Compound & Symmetry & Case & Method & Remark & Computed VBM–CBM gap [eV] & experimental value \\
\hline
monoclinic Al4NP2As & Cm, no. 8 & - & TPSSh & - & 0.94 & - \\
monoclinic AlCu & P21/m, no. 11 & (0 1 0) facet, 6.0-Å-thick slab & HSE06 hybrid DFT & - & 0.00 & bulk AlCu (C2/m): band gap = 0 eV (metallic, no gap) \\
SrNdGaGeO6 & P21 & - & HSE06 hybrid DFT & 4f levels left out & 4.24 & - \\
C4H4Cl2HgN2O & P21/c & - & SCAN+rVV10 & - & 3.22 & - \\
Y2ScPt2 & P4/mbm & - & r2SCAN meta-GGA & - & 0.00 & - \\
LiAc4CuO8 & Cmmm & - & HSE06 hybrid DFT & - & 1.60 & - \\
monoclinic CrIr2 & C2/m, no. 12 & - & HISS & - & 0.00 & - \\
wurtzite indium monophosphide & - & - & G0W0 with spin-orbit coupling & - & 1.44 & InP (P63mc): band gap = 1.42 eV (nanostructure, 300 K, photoluminescence) \\
cubic perovskite BaMoO3 & Pm-3m & -2% uniaxial strain along [111] & PBEsol+DMFT & - & 0.00 & - \\
In0.5Dy1.5O3 & Ia-3, no. 206 & disordered solid solution & HSE06 hybrid DFT & 4f levels left out & 4.45 & - \\
In7P5S3 & R3m & - & HSE06 hybrid DFT & - & 1.54 & - \\
rhombohedral CaTi(BO3)2 & R-3, no. 148 & - & r2SCAN meta-GGA & - & 3.56 & - \\